First-principles data

zinc aluminate spinel (Fd-3m), P = 6 GPa
functional: GGA-PBEsol
remark: without LO-TO splitting
top optical phonon: 785 cm⁻¹
measured: ZnAl2O4 (Fd-3m) at ambient pressure: highest zone-centre phonon 758 cm⁻¹ (single crystal, Raman)

monoclinic ZnCoMnO3 (zinc cobalt manganese oxide) (Cc)
functional: r²SCAN+U
density: 5.09 g/cm³
energy above competing phases: 16 meV/atom

zinc-blende AlAs (F-43m), +4.5% uniaxial strain along [001]
functional: GGA-PBE
lowest optical phonon at the zone centre (negative if imaginary): 337.4 cm⁻¹

trigonal B2AlN3 (P3m1)
functional: GGA-PBEsol
elastic constant C33: 781.2 GPa
elastic constant C44: 143.2 GPa
Poisson's ratio (Hill average): 0.229
Vickers hardness (empirical estimate): 28.72 GPa
longitudinal speed of sound in a polycrystal: 12.62 km/s
transverse speed of sound in a polycrystal: 7.478 km/s

WS2 (tungsten(IV) sulfide), freestanding sheet, 2L, parallel, top-layer S over bottom-layer W
functional: LDA
remark: doubtful
electron affinity: 4.16 eV

CsCl-type YZn, -1.5% [001] uniaxial strain
functional: GGA-PBEsol
resistivity at 300 K: 67.2 μΩ cm
measured: unstrained YZn (β' (ordered beta-brass type), Pm-3m): resistivity 30 μΩ cm (single crystal, 298 K, approximate value)

Ga2AlP3 (I-4m2), at 8 GPa
functional: GGA-PBE
change in volume: -8.107 %

trigonal ordered Zn0.5Hg0.5Se (P3m1)
functional: PBE+D3(BJ)
volume: 26.2 Å³ per atom

layered alpha-lithium metaaluminate
functional: GGA-PBE
calculated smallest direct gap: 6.152 eV

monoclinic NbP3O10 (P21/c)
functional: r²SCAN
volume: 14.9 Å³ per atom

monoclinic KGeClF2 (P21/m)
functional: GGA-PBE
volume: 24.3 Å³ per atom

hexagonal intermetallic NaMgPd3Tl (P-6m2)
functional: r²SCAN
density: 7.75 g/cm³
energy above competing phases: 110 meV/atom
states at Fermi level: 0.35 per eV per atom

monoclinic ZnAu2O4 (zinc gold oxide) (C2/c)
functional: r²SCAN
shear modulus: 48.3 GPa
Young's modulus: 128 GPa

RbFeCl3 (Cmmm)
functional: r²SCAN+U+rVV10
largest atomic moment: 3.58 μB
magnetisation: 0.00 T
lead of parallel spins over the best other order: -65 meV per magnetic atom
measured: RbFeCl3 (P63/mmc): ordered moment 2 μB (for Fe, 1.6 K, neutron powder diffraction)

10^18 cm⁻³ Li-doped CuI from growth at 225 °C and anion share 0.7
functional: VASP (PBEsol with hybrid band edges)
log10 of the holes per cm³: 18.65
acceptor level: 0.150 eV
log10 of the compensating charge per cm³: 16.84
supersaturation: -0.318 eV

tetragonal SrIr2GeAs (I4mm)
functional: PBEsol with the coupling to phonons
Sommerfeld coefficient γ: 5.59 mJ/(mol K²)